Computed values

SrGeTeS in P2$_{1}$/m was studied in DFT-r2SCAN, where its volume equals 28.1 Å³/atom.
macedonite (lead(II) titanate) was studied in DFT-PBEsol, where its lowest optical phonon at the zone centre (negative if imaginary) equals 89.14 cm⁻¹.
Within DFT-r2SCAN, Sc$_{3}$PtAu$_{2}$ in P$\bar{3}$m1 (remark: doubtful: it includes the strain energy of another functional's geometry) is found to have a formation energy of -1.02 eV/atom.
AgAuCl$_{2}$ in P4$_{1}$22 was studied in r²SCAN+rVV10, where its volume equals 24.6 Å³/atom.
Mn$_{5}$Ga$_{3}$ in P4/mmm was studied in DFT-r2SCAN, where its volume equals 14.5 Å³/atom.
Within PET-OMAD-S (machine-learned potential), CsKPtC$_{2}$ in P2/c (2/2 SL) is found to have a shear modulus (Hill average) of 17.79 GPa, a Young's modulus (Hill average) of 46.43 GPa, a Poisson's ratio (Hill average) of 0.305, a longitudinal speed of sound in a polycrystal of 3.539 km/s, a transverse speed of sound in a polycrystal of 1.875 km/s and an elastic Debye temperature of 211.5 K.
Within DFT-r2SCAN, Li$_{2}$NiSi$_{2}$ in I4$_{1}$/amd is found to have a density of 3.28 g/cm³, an energy above competing phases of 86 meV/atom, a cohesive energy of 3.72 eV/atom and a states at Fermi level of 0.33 per eV per atom.
NaLi$_{2}$Sb in Fm$\bar{3}$m was studied in SevenNet-l3i5 (machine-learned potential), where its volume equals 20.0 Å³/atom.
magnesium antimonate in P$\bar{3}$1m was studied in a calculation of effective masses (r²SCAN on HSE06's structure, without spin-orbit coupling), where its hole mass in the lightest direction equals 1.61 mₑ, its hole mass in the heaviest direction equals 12.81 mₑ, its holes' distance to the next band at their edge equals 0.66 eV, its electrons' least distance to the next band, among the states near their edge equals 3.37 eV and its holes' least distance to the next band, among the states near their edge equals 0.02 eV.
Ba2C2O in C2/m was studied in DFT-r2SCAN, where its net magnetic moment equals 0.00 μB/atom.
Within PBE+D3(BJ), a 2D sheet of ZrSSe in P3m1 (number of layers: 4) is found to have a cleavage energy of 0.46 J/m2.
Within r²SCAN+U, clinopyroxene NaGe$_{2}$VO$_{6}$ is found to have a formation energy of -2.14 eV/atom.
Within DFT-r2SCAN, Ba$_{2}$SiH$_{6}$ in P3m1 is found to have a net magnetic moment of 0.00 μB/atom.
ordered AlAs$_{0.5}$Sb$_{0.5}$ in P$\bar{4}$m2 ((001)-plane biaxial strain: -2%) was studied in PET-OMat-S (machine-learned potential), where its volume equals 26.2 Å³/atom.
Zr3Be5Zn in Cm was studied in DFT-r2SCAN, where its shear modulus equals 92 GPa and its Young's modulus equals 221 GPa.
RbCoBr$_{3}$ in R$\bar{3}$c (transition: Néel) was studied in r²SCAN linear response, mean field, where its mean-field Néel temperature by linear response equals 407 K.
SnBrF in P212121 was studied in r²SCAN+rVV10, where its net magnetic moment equals 0.00 μB/atom.
A Sn substitutional on As in ordered InAs$_{0.5}$Sb$_{0.5}$ in P$\bar{4}$m2 (on 1 of 8 sublattice sites) was studied in PBE+D3(BJ) (remark: doubtful: it includes the strain energy of another functional's geometry), where its substitution energy equals 0.80 eV.
CsNaMoO$_{4}$ in I$\bar{4}$ was studied in DFT-r2SCAN, where its volume equals 22.3 Å³/atom.
Within DFT-r2SCAN, PaWB$_{2}$ in Pnma is found to have a volume of 13.2 Å³/atom.
Ag2ZnZr2F14 in C2/m was studied in DD-r²SCANH with spin-orbit coupling, where its excess of the least direct gap over the band gap by DD-r2SCANH equals 0.40 eV.
TiCoGa$_{8}$ in Pm$\bar{3}$m was studied in a learned potential, which relaxed it where DFT didn't, where its volume, as a learned potential alone relaxes it equals 18.44 Å³ per atom, its formation energy, as a learned potential alone relaxes it equals -0.202 eV per atom and its energy above rivals, as a learned potential alone relaxes it equals 75 meV per atom.
In experiments on GeS2 (I-42d), the volume is 22.88 Å³/atom (diffraction). tetragonal germanium disulphide in I$\bar{4}$2d was studied in r²SCAN+rVV10, where its volume equals 23.3 Å³/atom.
Within SevenNet-0 (machine-learned potential), the beta-TaNO(001) surface (7.7 Å thin film) is found to have a surface energy of 1.43 J/m2.